Computed values

According to r2SCAN+U, Tutton salt Rb2Mn(SO4)2·6H2O has an isochoric molar heat capacity at 50 K of 118 J/(mol K), an isochoric molar heat capacity at 100 K of 217 J/(mol K), an isochoric molar heat capacity at 200 K of 332 J/(mol K), an isochoric molar heat capacity at 298 K of 418 J/(mol K), an isochoric molar heat capacity at 600 K of 561 J/(mol K) and an isochoric molar heat capacity at 1000 K of 642 J/(mol K).

According to r²SCAN, BaSrCuGeSi2 in Fmmm has a ΔE_hull of 13 meV per atom, a crystal binding energy relative to isolated atoms of 4.04 eV/atom, a D(EF) of 0.15 per eV per atom, a bare electronic specific heat coefficient γ of 2.16 mJ/(mol K²) and a density ρ of 4.72 g/cm³.

According to r2SCAN+rVV10, La6In2ON in Fm-3m has a ΔE_hull of 0.0 meV per atom, a crystal binding energy relative to isolated atoms of 5.19 eV/atom, a D(EF) of 0.40 per eV per atom, a bare electronic specific heat coefficient γ of 9.4 mJ/(mol K²) and a density ρ of 6.89 g/cm³.

According to r²SCAN, monoclinic distrontium divanadate (Sr2V2O7) in #12 has a phonon contribution to the entropy (T = 50 K) of 26 J/(mol K), a phonon contribution to the entropy (T = 100 K) of 80 J/(mol K), a phonon contribution to the entropy (T = 200 K) of 177 J/(mol K), a phonon contribution to the entropy (T = 298 K) of 254 J/(mol K), a phonon contribution to the entropy (T = 600 K) of 416 J/(mol K) and a phonon contribution to the entropy (T = 1000 K) of 548 J/(mol K).

At the r²SCAN level, orthorhombic ZnPd2Sc2 in #71 shows a ΔE_hull of 49 meV per atom, a crystal binding energy relative to isolated atoms of 4.30 eV/atom, a D(EF) of 0.63 per eV per atom, a bare electronic specific heat coefficient γ of 7.40 mJ/(mol K²) and a density ρ of 6.80 g/cm³.

According to r²SCAN, hexagonal Ga2Hf6As in #189 has a ΔE_hull of 34 meV per atom, a crystal binding energy relative to isolated atoms of 5.81 eV/atom, a D(EF) of 0.57 per eV per atom, a bare electronic specific heat coefficient γ of 12.15 mJ/(mol K²), a density ρ of 12.14 g/cm³ and a formation energy E_f calculated with spin–orbit coupling (SOC) of -0.617 eV/atom.

According to r2SCAN, harmonic, TlTi2C MAX phase has a r2SCAN phonon entropy Sph(298 K) of 98.0 J/(mol K), an ω_max(Γ) (r2SCAN, no LO-TO splitting) of 624 1/cm, a r2SCAN most negative phonon frequency (0 if no imaginary modes) of 0 1/cm, a softest optical mode frequency at the Γ point (r2SCAN, negative for an unstable mode) of 46 1/cm, an avg. phonon freq. (DFT, r2SCAN) of 300 1/cm and a r2SCAN-calculated energy of zero-point motion of 55.7 meV per atom.

At the PBEsol+DMFT level, orthorhombic AgCu3Ni4Co4Al4 in #71 shows a γ of 71.01 mJ/(mol K²).

According to r²SCAN, monoclinic Cu8Sc3 in #12 has a ΔE_hull of 72 meV per atom, a crystal binding energy relative to isolated atoms of 4.09 eV/atom, a D(EF) of 0.45 per eV per atom, a bare electronic specific heat coefficient γ of 11.7 mJ/(mol K²) and a density ρ of 6.88 g/cm³.

According to r²SCAN, ScNb2C2 in C2/c has a ΔE_hull of 57 meV per atom, a crystal binding energy relative to isolated atoms of 7.07 eV/atom, a D(EF) of 0.37 per eV per atom, a bare electronic specific heat coefficient γ of 4.30 mJ/(mol K²) and a density ρ of 6.13 g/cm³.

At the PBEsol+DMFT level, monoclinic VHf5C6 in #12 shows a γ of 8.47 mJ/(mol K²).

At the r2SCAN+rVV10 level, rhombohedral CaRb4Br6 in #167 shows an isochoric molar heat capacity at 50 K of 172 J/(mol K), an isochoric molar heat capacity at 100 K of 236 J/(mol K), an isochoric molar heat capacity at 200 K of 263 J/(mol K), an isochoric molar heat capacity at 298 K of 270 J/(mol K), an isochoric molar heat capacity at 600 K of 273 J/(mol K) and an isochoric molar heat capacity at 1000 K of 274 J/(mol K).

At the r²SCAN level, cubic AlPdRhSc in #216 shows a ΔE_hull of 46 meV per atom, a crystal binding energy relative to isolated atoms of 5.31 eV/atom, a D(EF) of 0.58 per eV per atom, a bare electronic specific heat coefficient γ of 5.48 mJ/(mol K²) and a density ρ of 7.60 g/cm³.

Measurements on UAs (Fm-3m) find a cohesive energy of 1046 kJ/mol, or 5.421 eV per atom (heats of formation), a Sommerfeld coefficient of 53 mJ/(mol K²) (uncertain, no data below 5 K, specific heat) and a formation enthalpy of -234.3 kJ/mol (298.15 K, National Bureau of Standards selected thermochemical value). Measurements on UAs (NaCl type, Fm-3m) find a density of 10.81 g/cm³. At the r²SCAN level, rhombohedral uranium monoarsenide (UAs) in #166 shows a ΔE_hull of 0.0 meV per atom, a crystal binding energy relative to isolated atoms of 5.37 eV/atom, a D(EF) of 0.57 per eV per atom, a bare electronic specific heat coefficient γ of 2.70 mJ/(mol K²), a density ρ of 10.12 g/cm³ and a formation energy E_f calculated with spin–orbit coupling (SOC) of -1.196 eV/atom.

At the r2SCAN+rVV10 level, trigonal CuYTe2 in #156 shows an isochoric molar heat capacity at 50 K of 44.8 J/(mol K), an isochoric molar heat capacity at 100 K of 77.6 J/(mol K), an isochoric molar heat capacity at 200 K of 93.2 J/(mol K), an isochoric molar heat capacity at 298 K of 96.8 J/(mol K), an isochoric molar heat capacity at 600 K of 99.2 J/(mol K) and an isochoric molar heat capacity at 1000 K of 99.6 J/(mol K).

At the r²SCAN level, orthorhombic In2La3Sr in #25 shows a ΔE_hull of 4 meV per atom, a crystal binding energy relative to isolated atoms of 3.56 eV/atom, a D(EF) of 0.46 per eV per atom, a bare electronic specific heat coefficient γ of 6.42 mJ/(mol K²) and a density ρ of 5.98 g/cm³.

At the r2SCAN, quasi-harmonic to first order, at constant pressure, with the electrons' part, if any level, tetragonal Zn3Pt in #139 shows a constant-pressure heat capacity Cp at 300 K computed with the r2SCAN functional of 100.0 J/(mol K).

According to PET-MAD, harmonic, at constant volume, on a structure that the potential relaxed and DFT didn't, LaBiPdS5 in P21 has a harmonic heat capacity at 298 K by a learned potential of 184.0 J/(mol K).

According to r²SCAN, tetragonal Ga2CuPt4Fe in #123 has a ΔE_hull of 49 meV per atom, a crystal binding energy relative to isolated atoms of 5.09 eV/atom, a D(EF) of 0.36 per eV per atom, a bare electronic specific heat coefficient γ of 6.72 mJ/(mol K²), a density ρ of 15.19 g/cm³ and a formation energy E_f calculated with spin–orbit coupling (SOC) of -0.445 eV/atom.

At the r²SCAN level, L12 Au3Cu shows a phonon contribution to the entropy (T = 50 K) of 36.0 J/(mol K), a phonon contribution to the entropy (T = 100 K) of 85.6 J/(mol K), a phonon contribution to the entropy (T = 200 K) of 148.4 J/(mol K), a phonon contribution to the entropy (T = 298 K) of 187.2 J/(mol K), a phonon contribution to the entropy (T = 600 K) of 256.4 J/(mol K) and a phonon contribution to the entropy (T = 1000 K) of 307.2 J/(mol K).

According to PBEsol+DMFT, a (100) slab of tetragonal PdFeP in #129 (slab thickness = 10.8 Å) has a γ of 32.67 mJ/(mol K²).

At the r²SCAN level, tetragonal IrSmSi3 in #107 (remark: 4f levels left out) shows a ΔE_hull of 0.0 meV per atom, a D(EF) of 0.26 per eV per atom, a bare electronic specific heat coefficient γ of 3.10 mJ/(mol K²), a density ρ of 8.15 g/cm³ and a formation energy E_f calculated with spin–orbit coupling (SOC) of -0.852 eV/atom.

At the r2SCAN+rVV10 level, NiPTe in Pbcn shows a ΔE_hull of 137 meV per atom, a crystal binding energy relative to isolated atoms of 3.87 eV/atom, a D(EF) of 0.27 per eV per atom, a bare electronic specific heat coefficient γ of 1.92 mJ/(mol K²), a density ρ of 6.40 g/cm³ and a formation energy E_f calculated with spin–orbit coupling (SOC) of -0.207 eV/atom.

At the r2SCAN+rVV10 level, Ba4Ga2Te2S5 in P4/mbm shows a phonon contribution to the entropy (T = 50 K) of 70 J/(mol K), a phonon contribution to the entropy (T = 100 K) of 192 J/(mol K), a phonon contribution to the entropy (T = 200 K) of 373 J/(mol K), a phonon contribution to the entropy (T = 298 K) of 493 J/(mol K), a phonon contribution to the entropy (T = 600 K) of 712 J/(mol K) and a phonon contribution to the entropy (T = 1000 K) of 876 J/(mol K).